First-principles data

[HSE06] YCuSnSe₃ (P2₁/m): theoretical least direct gap = 1.84 eV, theoretical band gap with spin-orbit coupling = 1.66 eV, theoretical least direct gap with spin-orbit coupling = 1.82 eV
[SCAN+rVV10] AgAuSnO₂ (C2/c): hole mass (harmonic mean over directions) = 0.364 m_e
[r²SCAN] PbNbS2 (P63/mmc): shear modulus = 27.1 GPa, Young's modulus = 72.6 GPa, Poisson ratio = 0.34, density = 6.85 g/cm³, hydrostatic bulk modulus = 75.6 GPa, universal anisotropy index = 8.6
[r²SCAN] Sr₂Au₃Ga₄Sb (P-4m2): volume = 22 Å³ per atom
[HSE06] a-O-La-Hf (18.2 at.% La and 18.2 at.% Hf, balance O), oxygen interstitial (remark: this method failed its lab check; a learned potential made the glass): standard deviation over sites of the transition level above valence band (+1/0) = 0.15 eV, standard deviation over sites of the transition level above valence band (0/-1) = 0.25 eV, standard deviation over sites of the transition level above valence band (-1/-2) = 0.38 eV, standard deviation over sites of the transition level above valence band (0/-2) = 0.29 eV
[r²SCAN] NaOs₂F₁₁ (I4/mcm): mean Bader basin volume (Na) = 9.4 Å³, mean Bader basin volume (Os) = 10.5 Å³, mean Bader basin volume (F) = 14.9 Å³
[mBEEF] TiNb₃Si₂ (Fmm2): density of states within about 0.4 eV of the Fermi level = 0.653 states/eV per atom, energy of mixing from Ti2Si and Nb2Si in the I4/mcm structure = -12.17 meV/atom
[r²SCAN] Ca2Au3ZnGa4 (P-4m2): interband ε2 (0.5 eV) = 61, interband ε2 (0.75 eV) = 37, interband ε2 (1 eV) = 25, interband ε2 (1.25 eV) = 18, interband ε2 (1.5 eV) = 13, interband ε2 (2 eV) = 18
[optB88-vdW] AuSi₂ (I4/mmm): theoretical band gap = 0.0 eV
[HSE06] La2Ti2O7 (P21), interstitial H: transition level above valence band (+1/0) = 4.04 eV, transition level below conduction band (+1/0) = 0.52 eV, transition level above valence band (0/-1) = 4.11 eV, transition level below conduction band (0/-1) = 0.46 eV
[MACE-MPA-0 (machine-learned potential)] FeS (P6₃/mmc): volume = 12 Å³ per atom; vs observed: FeS (P-62c): volume = 15.11 Å³/atom (diffraction)
[r²SCAN] Ba₃MgGe₂O₈ (P-3m1): electrons per atom (filled shells, O 2p) = 5.2, band centre from the valence band top (filled shells, O 2p) = -1.51 eV